Computed values

- YNdCa2Li2F12 (P3, No. 143): DD-r2SCANH (remark: 4f levels left out) calculated E_gap 13.55 eV
- C10H13AgO2S2 (P-1): HSE06 calculated direct gap Eg^dir 3.75 eV, calculated band gap with SOC 3.74 eV
- monoclinic chromic iodide: r2SCAN+U+rVV10 modulus of the Cr atomic spin moment with SO coupling 3.20 μ_B, total spin magnetic moment with spin-orbit coupling 3.02 μB per formula unit
- ZnTe (F-43m), -1.2% uniaxial strain along [001]: bond-order (force field) volume per atom 27.3 A^3/atom [experimental value: unstrained ZnTe (F-43m): volume 28.22 Å³/atom (diffraction)]
- Ir7Sc3P4 (C2/m, No. 12): r2SCAN incompressibility 226 GPa
- Cu0.5Ag0.5InSe2 (I-42d, No. 122), random alloy: r2SCAN+rVV10 heat of formation -0.51 eV per atom
- LaTaO4 (P2/c): PBEsol crystallographic density Dx 7.835 g cm⁻³, average nearest-neighbor distance ⟨dNN⟩ 2.006 angstrom, a 5.299 angstrom, unit-cell edge length b 5.668 angstrom, unit-cell edge length c 5.458 angstrom, ∠(a, c) of the conventional cell 97.06 deg
- Ga3Ag (P4/mmm, No. 123): r2SCAN+rVV10 heat of formation 0.10 eV per atom
- InGaAsSb (P4/mmm): r2SCAN heat of formation 0.01 eV per atom
- IrCaSr3O6 (R-3c, No. 167): r2SCAN principal EFG component Vzz at the Sr site -5.60 ×10²¹ V/m², quadrupole asymmetry parameter for strontium 0.53, modulus of the strontium nuclear quadrupole coupling e²Qq/h 41.3 MHz, highest nuclear quadrupole resonance frequency of strontium 6.73 MHz, principal EFG component Vzz at the Ca site -5.76 ×10²¹ V/m², quadrupole asymmetry parameter for calcium 0.08
- Al12Cu7Y2 (P-3, No. 147): r2SCAN principal EFG component Vzz at the Y site -4.55 ×10²¹ V/m², quadrupole asymmetry parameter for yttrium 0.00
- AlCrMn2 (P4/mmm, No. 123): r2SCAN (remark: elastically unstable) elastic stiffness constant C11 83.2 GPa, elastic stiffness constant C12 90.0 GPa, elastic stiffness constant C13 49.2 GPa, elastic stiffness constant C33 108 GPa, elastic stiffness constant C44 99.9 GPa, elastic stiffness constant C66 98.6 GPa
- Cd2Fr2S3 (C2/m, No. 12): r2SCAN+rVV10 principal EFG component Vzz at the Fr site -21.5 ×10²¹ V/m², quadrupole asymmetry parameter for francium 0.94, principal EFG component Vzz at the Cd site 5.35 ×10²¹ V/m², quadrupole asymmetry parameter for cadmium 0.42
- Mg2SrSb2O8 (R-3, No. 148), under biaxial strain of +0.75% in the (0001) plane: r2SCAN calculated E_gap 2.45 eV
- calcium dihydrogen pyrophosphate (C2/c, No. 15), (112)-oriented surface, H termination above O, O, O and H: r2SCAN γ_surf 0.46 J m-2
- ScInAl2N4 (P2/m): PBEsol (remark: doubtful) hole conductivity effective mass (directional harmonic mean) 0.557 m₀
- V5CuK4O15Cl (P4, No. 75): r2SCAN (remark: without LO-TO splitting) highest-frequency Γ mode without LO–TO splitting 1046 cm^-1
- elpasolite-type AlNaRb2F6: r2SCAN volume per atom 14.2 A^3/atom
- B2 cobalt monosilicide: r2SCAN site-projected magnetic moment of Co 0.97 μ_B
- orthorhombic PdGe(111)/fluorite ThO2(111) Schottky contact: r2SCAN+rVV10 with HSE06 band edges (remark: this method failed a lab check: a barrier's change between two metals on one substrate) n-SBH 2.80 eV, p-SBH 3.23 eV
- Y2CBr2 (R-3m), sheet, 2 layers: r2SCAN+D3(BJ)-ATM CBM effective mass 0.37 m₀
- Tl4TeBr2 (I-42d, No. 122): r2SCAN+rVV10 centre of gravity of the occupied Te 5p states with respect to the top of the valence band -1.31 eV, number of electrons in occupied 4p states per Br atom 5.3, centre of gravity of the occupied Br 4p states with respect to the top of the valence band -2.80 eV
- Au4NiY (F-43m, No. 216): WC heat of formation -0.15 eV per atom
- YCuTe2 (P3m1), temperature: 900, bands: hse06, carriers: holes, doping: 19: r2SCAN's bands fitted to HSE06's (with spin-orbit coupling) HSE06+SOC band gap of the bands used 1.02 eV